Calculated properties

Calculations on CoNpF6 (C2/m) with r2SCAN+U yield a spacing between the uppermost valence band and the next one of like spin of 0.00 eV.
With r²SCAN, we obtain for Mg8Pd2Ag (C2/m) a Pd 4d PDOS at EF (states/eV/Pd atom) of 0.10 and an Ag 4d PDOS at EF (states/eV/Ag atom) of 0.026.
Calculations on Ba8Zr3Sb4O24 (I4/mmm) with r²SCAN yield a shear modulus G of 86 GPa and an elastic modulus of 214 GPa.
Calculations on Ca3Mg4In4 (Immm) with r²SCAN yield a ρ (I ∥ a) at room temperature of 26 micro-ohm cm, a 300 K resistivity in the b direction of 37 micro-ohm cm and a ρc(300 K) of 41 micro-ohm cm.
With r²SCAN, we obtain for an O-on-S substitution complexed with a C-on-S substitution in 2H-MoS2 (remark: C_S–O_S(0) has its parts in two layers) a binding energy for C_{S}⁰ + O_{S}⁰ -> (C_{S}–O_{S})⁰ (isolated defects minus complex) of 0.01 eV.
With r²SCAN, we obtain for the (112) surface of ScCu2Si2 (I4/mmm) a surface formation energy of 1.50 J/m^2.
Calculations on ordered Hf0.5Zr0.5O2 (P4/nbm) with r²SCAN yield an average volume per atom of 11.1 A^3/atom.
With r²SCAN, we obtain for CaLa2Ir (R-3m) an average volume per atom of 38.1 A^3/atom.
Calculations on a F vacancy in Mg2(BO3)F (Pnma) with r2SCAN with HSE06 band edges (remark: further charges may be stable) yield a ZPL for capture of a valence-band hole (initial charge state 0) of 4.22 eV, a reorganisation energy λ for hole capture by a centre of charge 0 of 1.91 eV, an average phonon energy for hole capture in charge state 0 of 59 meV, a lower bound on the Huang–Rhys factor S for hole capture in charge state 0 of 32.2, a classical energy barrier for hole capture by multiphonon emission at charge 0 of 0.69 eV and a free-to-bound emission peak (radiative hole capture, initial q = 0) of 2.30 eV.
With r2SCAN+rVV10, we obtain for CuSe2Br (P21/c) (at 300 K) a median free path of the heat carriers of 17 nm, a median heat-carrier speed of 1.3 km/s and a median τph (heat carriers) of 12 ps.
With r2SCAN+U+rVV10, we obtain for RbCrSn2Cl8 (P-1) a max. atomic-sphere spin moment ms of 2.73 μ_B.
Calculations on α-Al4SiC4 with r²SCAN yield a conduction band edge slope dE_c/dT at room temperature with fixed lattice parameters of -0.16 meV/K, a CBM ZPR (fixed lattice) of -100 meV and a conduction band edge shift at room temperature (fixed lattice) of -123 meV.
Calculations on a Hf-on-In substitution in InP with HSE06 yield a (0/+) charge transition level below the CBM of 0.00 eV.
With r²SCAN, we obtain for LiHoO2 (P21/c) an E(VB) − E(VB−1) of 0.00 eV.
Calculations on a K(110)/bixbyite-structured Sc2O3(110) stack with r2SCAN+rVV10 with HSE06 band edges yield a ΦBn of 1.07 eV.
Calculations on amorphous Si0.71Y0.13Al0.09Ti0.07O1.75N0.09 with r²SCAN (remark: a learned potential made the glass) yield a ΔE_form of -2.927 eV atom⁻¹.
With r2SCAN+rVV10, we obtain for amorphous La53Al29Sr18 oxide (remark: a learned potential made the glass) an average Al Born effective charge Z* of 2.58 e, an average La Born effective charge Z* of 3.95 e, an average O Born effective charge Z* of -2.33 e and an average Sr Born effective charge Z* of 2.48 e.
Calculations on ScRuCuGa (F-43m) with r²SCAN yield a C_abs/V of a small sphere in water (400–700 nm) of 16 μm²/μm³ and a C_abs/V of a small sphere in water (700–1350 nm) of 8.0 μm²/μm³.
Experimentally, Cs2ThCl6 (P-3m1) has a formation enthalpy of -2128 kJ/mol, or -2.451 eV/atom (298 K, solution calorimetry in hydrochloric acid). With r2SCAN+rVV10, we obtain for Cs2ThCl6 (P-3m1) an E_hull of 14 meV atom⁻¹, a cohesive energy of 4.31 eV atom⁻¹, a ρ_calc of 4.01 g/cm³ and an energy of formation including the spin-orbit interaction of -2.559 eV atom⁻¹.
With HSE06, we obtain for CoSbO4 (Cmmm) a calculated energy gap of 2.29 eV.
With r2SCAN+rVV10, we obtain for Sb-121 Moessbauer spectrometry of Tl2TiSb2Se6 (C2/m) a Sb isomer shift δ (vs. InSb) of -7.06 mm/s, a quadrupolar coupling constant at the Sb nucleus of 0.41 mm/s, a Vzz at the Sb nucleus of -0.94 ×10²¹ V/m² and an electric field gradient asymmetry η at the antimony nucleus of 0.67.
With PBEsol, we obtain for Pb2SeTe (P4/nmm) (+2.4% biaxial strain in the (001) plane, other dimensions held) a lowest q = 0 optical phonon frequency ν_opt (minus sign if imaginary) of -50.86 cm⁻¹.
Calculations on Ca3Bi2Te6 (R-3m) with HSE06 yield a calculated energy gap of 1.59 eV.
Calculations on Zr3MoIr2 (Cmmm) (at the lattice parameters of Ti3MoIr2) with r²SCAN yield a lowest q = 0 optical phonon frequency ν_opt (minus sign if imaginary) of 113.3 cm⁻¹.
Calculations on ordered SrMg2Ge1.5Si0.5 (P-4m2) with r²SCAN yield an ε″ (interband, 0.5 eV) of 22, an ε″ (interband, 0.75 eV) of 9.5, an ε″ (interband, 1 eV) of 7.2, an ε″ (interband, 1.25 eV) of 4.8, an ε″ (interband, 1.5 eV) of 3.7 and an ε″ (interband, 2 eV) of 8.3.
Calculations on C4H4Br2O4 (P21/c) with r2SCAN+rVV10 yield a mean Bader atomic volume of carbon of 5.9 Å³, a mean Bader atomic volume of hydrogen of 3.5 Å³, a mean Bader atomic volume of oxygen of 15.8 Å³ and a mean Bader atomic volume of bromine of 36.4 Å³.
With r2SCAN+U+rVV10, we obtain for Rb3LiMn2Cl9 (P-3m1) a magnetic moment on the manganese atom of 4.18 μ_B.
Calculations on Cs3La2BiSe6 (C2/m) with r2SCAN + SOC yield a SOC-induced valence-band spin splitting of 0.00 meV, a linear-in-k valence-band spin-splitting parameter of 0.00 eV Å, a spin-splitting energy ΔE (CB) of 0.00 meV and a linear spin-splitting coefficient of the conduction band of 0.00 eV Å.
With r2SCAN+rVV10, we obtain for GaSiTe (R-3m) a conduction-band density-of-states effective mass of 0.91 m_0, an effective conduction band density of states (300 K) of 2.2e+19 cm⁻³, a CB1–CB2 separation of 0.17 eV, a hole effective mass of 0.28 m_0, a density-of-states mass md* for holes of 0.42 m_0 and a valence-band effective DOS at room temperature of 6.9e+18 cm⁻³.
With HSE06, we obtain for TiMo2Si2C5 (P3m1) a lowest q = 0 optical phonon frequency ν_opt (minus sign if imaginary) of 40.13 cm⁻¹.
Calculations on Ca2Pd6Sb (C2/m) with r²SCAN yield a ⟨ε2^inter⟩ (800–2500 nm) of 35.
Calculations on BaLuO6I (P312) with TASK (remark: doubtful) yield a hole conductivity effective mass (directional harmonic mean) of 6.172 m_0.